At the CHGNet 0.3.0+D3(BJ) (machine-learned potential) level, Sr<sub>3</sub>Al<sub>3</sub>Si<sub>2</sub>NbO<sub>14</sub> [P321] shows a Voigt–Reuss–Hill shear modulus of 41.45 GPa, a Hill Young's modulus E<sub>H</sub> of 108.6 GPa, a c<sub>11</sub> of 139.3 GPa, a c<sub>12</sub> of 61.08 GPa, a c<sub>13</sub> of 74.19 GPa and a c<sub>33</sub> of 167.4 GPa.
According to r2SCAN, Ba<sub>2</sub>YO<sub>3</sub>F [P4/nmm] has an electron effective mass in the ab plane of 0.55 mₑ and an effective electron mass in the c direction of 3.6 mₑ.
According to r²SCAN+rVV10, CoPd<sub>5</sub>Se<sub>12</sub> [C2/m] has a density of states at the Fermi energy of 0.17 per eV per atom.
At the r²SCAN with spin–orbit coupling level, ordered Ba<sub>0.5</sub>Sr<sub>1.5</sub>Si [Pmc2<sub>1</sub>] (remark: The undoped crystal's own electrons and holes change the coefficient by 10 μV/K or more up to 10¹⁹ per cm³ at 600 K and up to 10²⁰ at 900 K, and the second set's often at heavier doping and lower temperature too. Those values, of which some even have their sign reversed, hang on the gap, and on giving electrons and holes the same relaxation time. r2SCAN usually makes a gap too narrow. HSE06 gives these bands a gap of 0.56 eV) shows a σ<sub>aa</sub>/τ at zero doping and T = 300 K of 0.0039 ×10¹⁸ per Ω m s, a σ<sub>aa</sub>/τ at zero doping and T = 600 K of 0.28 ×10¹⁸ per Ω m s, a σ<sub>aa</sub>/τ at zero doping and T = 900 K of 1.4 ×10¹⁸ per Ω m s, an undoped electrical conductivity over relaxation time along the b axis at room temperature of 0.00054 ×10¹⁸ per Ω m s, an undoped electrical conductivity over relaxation time along the b axis at 600 K of 0.046 ×10¹⁸ per Ω m s and an undoped electrical conductivity over relaxation time along the b axis at 900 K of 0.29 ×10¹⁸ per Ω m s.
At the PET-MAD-S 1.6 (machine-learned potential) level, Ga2B2P3Sb [R3m] shows a c<sub>44</sub> of 58.68 GPa, a Voigt-Reuss-Hill Poisson ratio ν<sub>VRH</sub> of 0.221, an empirically estimated Vickers hardness of 10.51 GPa, a speed of sound (longitudinal, polycrystalline) of 6.593 km/s, an isotropic aggregate V<sub>S</sub> of 3.945 km/s and a Debye temperature derived from elastic moduli of 501.1 K.
According to r²SCAN+rVV10, amorphous Si-Ti-Al-O (cation ratio Si:Ti:Al = 72:16:12) (remark: a learned potential made the glass) has a glass-limit thermal conductivity at room temperature from Cahill's formula of 1.1 W/m·K, a high-T Cahill-Watson-Pohl minimum thermal conductivity of 1.2 W/m·K, a P-wave velocity V<sub>P</sub> of 5.76 km/s and a transverse sound velocity v<sub>t</sub> of 3.48 km/s.
At the r2SCAN level, La<sub>4</sub>PtAg<sub>3</sub> [P4/mmm] shows a R at λ = 450 nm of 45 %, a R at λ = 550 nm of 54 %, a R at λ = 633 nm of 46 % and a R at λ = 650 nm of 47 %.
According to PET-OMat-S (machine-learned potential), HgPbS<sub>2</sub> [Cm] has a minimum optical phonon frequency ω<sub>min</sub> at the Γ point (imaginary modes negative) of 23.17 1/cm.
At the r2SCAN level, Mg<sub>3</sub>B<sub>7</sub>O<sub>13</sub>F boracite shows an electric field gradient V<sub>zz</sub> at Mg of 2.33 ×10²¹ V/m², an asymmetry parameter of the electric field gradient at Mg of 0.55, a Mg quadrupolar coupling magnitude of 11.2 MHz, a highest zero-field quadrupole resonance frequency of the Mg nuclei of 3.20 MHz, an electric field gradient V<sub>zz</sub> at F of -4.43 ×10²¹ V/m² and an asymmetry parameter of the electric field gradient at F of 0.00.
At the r2SCAN level, Sr2PdRhO6 [C2/m] shows an electron effective mass m* of 9.30 mₑ.
At the r2SCAN level, Ta<sub>13</sub>Sn<sub>3</sub> [Amm2] shows a Ta 5d orbital occupancy per atom of 4.0, a band center ε_5d − E<sub>F</sub> of occupied Ta states of -1.95 eV, a Sn 5s orbital occupancy per atom of 1.3, a band center ε_5s − E<sub>F</sub> of occupied Sn states of -8.48 eV, a Sn 5p orbital occupancy per atom of 2.9 and a band center ε_5p − E<sub>F</sub> of occupied Sn states of -3.69 eV.
At the r²SCAN shifted to the HSE06 gap level, SiC [P3m1] shows a n<sub>⊥c</sub> (λ = 589 nm) of 2.55 and a n<sub>c</sub>(589 nm) of 2.59. Experiment gives SiC (4-layer polytype, P63mc) a refractive index of 2.6041 (along c, 300 K, Cauchy fit). Experiment gives SiC (hexagonal, P63mc) a refractive index of 2.6689 (at 532.1 nm, in the basal plane, 298 K).
At the r2SCAN level, ordered Cd<sub>0.8</sub>Zn<sub>0.2</sub>S [R3m] (biaxial ε<sub>∥</sub> = +1.6%, (0001) plane) shows a strain perpendicular to the (0001) plane of -1.346 %.
At the r²SCAN+rVV10 level, Y3Zr2N4 [P-3m1] shows a volume scaling exponent of the magnetic moment of 0.42 and a bulk modulus of 153 GPa.
According to r2SCAN, Y<sub>5</sub>PtGa<sub>2</sub> [I4/mcm] has a real part of the dielectric constant at a wavelength of 633 nm of -5.5 and an absorptive part ε<sub>2</sub> of the complex permittivity for 633 nm light of 15.
According to PBEsol, Fe<sub>8</sub>CoNi<sub>3</sub> [C2/m] has a mean density of states in a window of roughly ±0.4 eV centred on E<sub>F</sub> of 1.112 states/eV per atom, a spin polarization P close to the Fermi level of -56.97 %, a maximum zone-centre vibrational frequency of the computational cell of 303.8 1/cm and a largest atomic spin magnetic moment of 2.619 μ_B.
At the PBEsol level, the (11-20) surface of corundum-type V2O3 [R-3c] (4.8 Å film) shows a magnetic moment of 0.44 μB/atom.
At the r²SCAN+U level, FeZr(PO<sub>4</sub>)<sub>3</sub> [Pna2<sub>1</sub>] shows an energy above the convex hull of 140 meV per atom and a volumetric mass density of 2.96 g/cm^3.
According to LDA, BaSrPtO<sub>3</sub> [C2/m] (remark: doubtful: it includes the strain energy of another functional's geometry) has a ΔE<sub>f</sub> of -2.36 eV per atom.
According to r²SCAN with HSE06 band edges, V<sub>Zn</sub> in ZnSeO<sub>3</sub> [Pnma] (in the growth regime where the defect forms most readily) has an E<sub>form</sub> (E<sub>F</sub> at midgap) of 0.01 eV.
According to BLYP, C15 LuRh2 [Fd-3m] has a ΔE<sub>f</sub> of -0.79 eV per atom.
According to r2SCAN, Mn<sub>2</sub>CuAl [P4mm] has an unscreened Drude plasma energy of 4.09 eV, a smallest principal value of unscreened ħω_p of 3.48 eV, a lowest plasmon frequency of 15.80 eV, an α<sub>s</sub> (opaque sample) of 43 %, a T<sub>lum</sub> (film thickness 10 nm) of 27 % and a width of the energy range where the principal components of Re ε differ in sign of 0.00 eV.
At the r2SCAN level, Sc4HfZr3 [C2/m] shows an electric field gradient V<sub>zz</sub> at Hf of 13.4 ×10²¹ V/m², an asymmetry parameter of the electric field gradient at Hf of 0.21, a Hf quadrupolar coupling magnitude of 1088 MHz and a highest zero-field quadrupole resonance frequency of the Hf nuclei of 232 MHz.
According to r2SCAN, YWN3 [R3c] has a powder SHG coefficient of 48.6 pm/V, a largest second-harmonic generation d coefficient for all-parallel polarisations of 82.5 pm/V and a Miller's delta of 0.051 pm/V.
At the r2SCAN level, CaYCuSe<sub>3</sub> [P2<sub>1</sub>/m] shows an energy above the convex hull of 6 meV per atom, an E<sub>coh</sub> per atom of 4.68 eV per atom and a volumetric mass density of 4.95 g/cm^3.
According to r²SCAN+rVV10 shifted to the HSE06 gap, Tl<sub>3</sub>PmSm<sub>2</sub>S<sub>6</sub> [C2/m] (remark: 4f levels left out) has a calculated E<sub>onset</sub> − E<sub>g</sub> of 0.83 eV, a direct optical absorption onset E<sub>onset</sub> at 10 μm⁻¹ of 3.76 eV, a direct optical absorption coefficient α at λ = 589 nm of 0.00 per μm and a theoretical maximum power conversion efficiency of a 0.5 μm thick solar cell from direct absorption of 3.1 %.
According to r2SCAN, crystalline Pt3Sc on amorphous HfO2 with 7 O/nm² between them (remark: a learned potential made the glass) has a work function Φ of the detached electrode of 4.620 eV and a work of separation W<sub>sep</sub> without relaxation of 4.089 J/m².
According to HSE06, a nearest-neighbor P<sub>Si</sub>–Si<sub>i</sub> pair in diamond cubic Si [Fd-3m] (remark: P_Si–Si_i(-1) has rearranged away from the named sites) has a total magnetic moment in charge state -1 of 0 μ_B.
At the r²SCAN+U level, KVF<sub>4</sub> [Pna2<sub>1</sub>] shows a nearest-neighbour bond length d(V–F) of 1.88 Å and a nearest-neighbour bond length d(K–F) of 2.63 Å.
At the r²SCAN with spin–orbit coupling level, holes in NdCuW<sub>2</sub>O<sub>8</sub> [P-1] (remark: The undoped crystal's own electrons and holes change the coefficient by 10 μV/K or more up to 10¹⁸ per cm³ at 900 K, and the second set's often at heavier doping and lower temperature too. Those values hang on the gap, and on giving electrons and holes the same relaxation time. r2SCAN usually makes a gap too narrow. In the DFT code and without spin-orbit coupling, HSE06 gives these bands a gap of 2.52 eV) shows a thermopower S with 1e+18 carriers/cm³ at 900 K of 690 uV/K, a thermopower S with 1e+19 carriers/cm³ at 900 K of 582 uV/K, a thermopower S with 1e+20 carriers/cm³ at 900 K of 384 uV/K and a thermopower S with 1e+21 carriers/cm³ at 900 K of 185 uV/K.
At the r²SCAN with spin–orbit coupling level, C<sub>14</sub>H<sub>26</sub>N<sub>2</sub>O<sub>10</sub> [P1] shows a bandgap (r2SCAN, SOC included) of 5.20 eV.
According to r²SCAN with HSE06 band edges, Sr<sub>Ag</sub> in AgAlSeS [Cc] (in the growth regime where the defect forms most readily) has an E<sub>form</sub> (E<sub>F</sub> at midgap) of 1.55 eV.